Laboratory data

SmRh2 (Fd-3m, Z = 8, powder X-ray diffraction at room temperature) by measurement -> unit cell volume 428.1 Å³, or 17.84 Å³ per atom
Pr3AlN (Pm-3m, Z = 1, X-ray powder diffraction) by measurement -> unit cell volume 122.9 Å³, or 24.57 Å³ per atom